First-principles data

crystal	symmetry	system	experiment	theory	remark	result
Ge₃P₇Se₃	P2₁	-	-	r2SCAN+rVV10	-	magnetic moment 0.00 μ_B/atom
ScRh₂B₂	I4/mmm	-	-	r²SCAN	-	worst-axis resistivity scaling figure of merit ρ_0 × λ 13.9 ×10⁻¹⁶ Ω m²
ordered Hf₀.₅Zr₀.₅O₂	Pc	defect pair of an oxygen monovacancy and a tungsten atom occupying a hafnium lattice site (V_O–W_Hf), alloy with ordered site occupancy	-	r²SCAN	some electrons of W_Hf–v_O(-3) may be the host's own; some electrons of W_Hf–v_O(-4) may be the host's own	ε(4-/3-) − E_v 4.40 eV
K₂GaBC₂	C2/m	-	-	SG4	-	atomic volume 14.4 Å^3/atom
BaAgO₂	Cmcm	with the lattice vectors of BaRhO₂	-	r²SCAN	-	calculated band-gap energy 0.00 eV
tetragonal spinel lithium zinc niobate	P4₃22	-	-	HSE06+D3	-	calculated band-gap energy 4.69 eV
C11b TaNi₂	-	-	-	PBEsol + spin-orbit coupling	-	ρ (I ∥ a) at room temperature 18 μΩ-cm; resistivity ρ_c at room temperature 21 μΩ-cm
CaMg₂CrN₄	Pmn2₁	-	-	r2SCAN + spin-orbit coupling	-	undoped Seebeck coefficient α at 900 K (scattering rate ∝ DOS) -153 μV/K
Co₂Ni₄In₂BC	I4/mmm	-	-	SevenNet-l3i5 (machine-learned potential)	-	C44 18.25 GPa; Poisson's ratio (Hill) 0.400; v_L (polycrystal) 4.691 km/s; polycrystalline transverse sound velocity 1.916 km/s; Θ_D (elastic) 285.4 K
Ga₂AlP₂As	P-3m1	P = 6 GPa	-	GFN1-xTB (tight binding)	-	lowest zone-center optical phonon frequency (negative if imaginary) 87.89 cm⁻¹
Cr2NiRh	Pmmn	-	-	r²SCAN	-	formation enthalpy -0.06 eV atom⁻¹
CaPd₆Sb₄	P-6m2	-	-	r²SCAN	-	3d-projected local density of states at the Fermi level per eV per calcium atom 0.24; 4d-projected local density of states at the Fermi level per eV per palladium atom 0.26; 5s-projected local density of states at the Fermi level per eV per antimony atom 0.064; 5p-projected local density of states at the Fermi level per eV per antimony atom 0.44
Sr₄P₂O	Cmce	-	-	HSE	-	calculated band-gap energy 2.02 eV
cadmium pyroborate	P-1	-	-	r²SCAN	-	m_e* 0.44 m_e
Ba₂Sc₂O₅	Pbam	-	-	GW (G0W0 from r2SCAN)	-	calculated band-gap energy 4.59 eV
VOCl₃	Pnma	-	-	r2SCAN+rVV10	-	mean net atomic charge of V from Bader analysis 2.03 e; mean net atomic charge of O from Bader analysis -0.70 e; mean net atomic charge of Cl from Bader analysis -0.44 e
amorphous silicon strontium aluminum oxide (Sr/(Si+Sr+Al) = 0.38, Al/(Si+Sr+Al) = 0.16)	-	-	-	r2SCAN with HSE06's shift	a learned potential made the glass	calculated optical band gap (Tauc) 5.983 eV; n (λ = 633 nm) 1.618
ordered RbIBr₀.₅Cl₁.₅	R3m	-	-	r²SCAN	-	m_e* 1.28 m_e
Ba₂CaB₂Se₆	C2/m	-	-	HSE	-	atomic volume 27.8 Å^3/atom
NaCuC2	P4/mmm	at 300 K	-	r²SCAN	-	median group velocity v_g of the heat carriers in the direction of maximum thermal conductivity 9.6 km/s
amorphous Ta31Ti31Si17Te21 oxide	-	-	-	r2SCAN+rVV10	a learned potential made the glass	density 5.18 g/cm^3
hexagonal gallium mononitride	-	lithium atom occupying a gallium lattice site (Li_Ga)	-	HSE	-	zero-phonon line for electron capture in charge state -1 2.06 eV; reorganization energy for electron capture by the q = -1 defect 0.65 eV; mean phonon energy ħω for electron capture at q = -1 56 meV; lower bound on the Huang–Rhys factor S for electron capture in charge state -1 11.5; classical energy barrier to non-radiative electron capture by the defect in charge state -1 0.77 eV; emission maximum assuming radiative electron capture by a center of charge -1 1.41 eV
anatase titanium(IV) oxide	I4₁/amd	strained +4.5% in shear between [100] and [001]	unstrained TiO2 (anatase, I41/amd): band gap 3.2 eV	HSE	-	calculated band-gap energy 3.64 eV
Ti4TaCrGe4	P3m1	-	-	GGA-PBEsol	-	magnetic moment 0.26 μ_B/atom
La₄Au₃Ga	Pmm2	-	-	r²SCAN	-	C_abs/V of a small sphere in water (400–700 nm) 30 μm²/μm³; C_abs/V of a small sphere in water (700–1350 nm) 5.8 μm²/μm³
Fr₂RbRuF₆	Fm-3m	-	-	r²SCAN	-	density-of-states mass of conduction electrons 6.1 m_e; effective density of states in the conduction band at room temperature 3.8e+20 cm⁻³; E(next same-spin CB) − E(lowest CB) 1.72 eV; energy distance to the bottom of the conduction band of opposite spin 1.59 eV; effective mass (holes) 37 m_e; hole DOS effective mass 25 m_e
lead(II) titanate	C2/m	-	-	r2SCAN+rVV10	-	average atomic basin volume of lead from Bader analysis 23.3 Å³; average atomic basin volume of titanium from Bader analysis 7.8 Å³; average atomic basin volume of oxygen from Bader analysis 15.2 Å³
Rb₄PbMg₃F₁₂	Im-3m	-	-	r²SCAN	-	magnesium electric field gradient (EFG) asymmetry parameter 0.00; abs(C_Q) for Mg 12.1 MHz; highest pure quadrupole resonance frequency of magnesium 3.63 MHz
Sr₂SeCl₂	R-3m	-	-	r2SCAN+rVV10	-	m_h* (ab plane) 1.4 m_e
rocksalt zinc monoxide	-	-	-	r²SCAN	-	1D RMS atomic displacement (O, 0 K) 5.6 pm; 1D RMS atomic displacement (O, 300 K) 7.7 pm; 1D RMS atomic displacement (Zn, 0 K) 4.0 pm; 1D RMS atomic displacement (Zn, 300 K) 7.2 pm
KBH4	P42/nmc	self-trapped electron	-	r²SCAN	no self-trapped carrier was found	polaron binding energy 0.00 eV
WMoCSi	Pmm2	-	-	GGA-PBEsol	-	lowest zone-center optical phonon frequency (negative if imaginary) 116.4 cm⁻¹